First-principles data

BaMg$_{2}$(AsO$_{4}$)$_{2}$ (R$\bar{3}$) | r2SCAN meta-GGA (remark: without LO-TO splitting) | maximum zone-center phonon frequency (no LO-TO splitting) 908 1/cm
Mn$_{3}$N (P6$_{3}$22) | r2SCAN meta-GGA (remark: not the ground state; without LO-TO splitting) | maximum zone-center phonon frequency (no LO-TO splitting) 516 1/cm
GaScSr₂Se₅ (Cmc2₁) | r2SCAN+rVV10 (remark: without LO-TO splitting) | maximum zone-center phonon frequency (no LO-TO splitting) 300 1/cm
ordered Mg$_{0.2}$Cd$_{0.8}$O (I$\bar{4}$), uniaxially strained by -0.75% along [001] | r2SCAN meta-GGA (remark: without LO-TO splitting) | maximum zone-center phonon frequency (no LO-TO splitting) 518 1/cm
SnMo3S5Te3 (P3m1) | r2SCAN+D3(BJ) (remark: without LO-TO splitting) | maximum zone-center phonon frequency (no LO-TO splitting) 436 1/cm
V7Ag (Im-3m) | DFT (PBEsol) (remark: without LO-TO splitting) | maximum zone-center phonon frequency (no LO-TO splitting) 317 1/cm
C4H7KO6 (Cc) | r2SCAN+rVV10 (remark: without LO-TO splitting) | maximum zone-center phonon frequency (no LO-TO splitting) 3491 1/cm
delafossite CuInO$_{2}$ (R$\bar{3}$m) | rVV10 (remark: without LO-TO splitting) | maximum zone-center phonon frequency (no LO-TO splitting) 627 1/cm [expt.: highest zone-centre phonon = 678 cm⁻¹ (3-layer polytype, powder, Raman)]
Au$_{2}$Ga$_{2}$S$_{3}$Se (C2), lattice parameters set to Ag$_{2}$Ga$_{2}$S$_{3}$Se values | PET-OMAD-S (machine-learned potential) (remark: without LO-TO splitting) | maximum zone-center phonon frequency (no LO-TO splitting) 336 1/cm
Ta2Nb2CN (P3m1), +2% biaxial strain in the (0001) plane, other dimensions held | DFT (PBEsol) (remark: without LO-TO splitting) | maximum zone-center phonon frequency (no LO-TO splitting) 620 1/cm
RbTlHg$_{2}$Cl$_{6}$ (P4/mmm) | HSEsol (remark: without LO-TO splitting) | maximum zone-center phonon frequency (no LO-TO splitting) 299 1/cm
LiLa2C3O9F (P-6m2) | SevenNet-l3i5 (machine-learned potential) (remark: without LO-TO splitting) | maximum zone-center phonon frequency (no LO-TO splitting) 1447 1/cm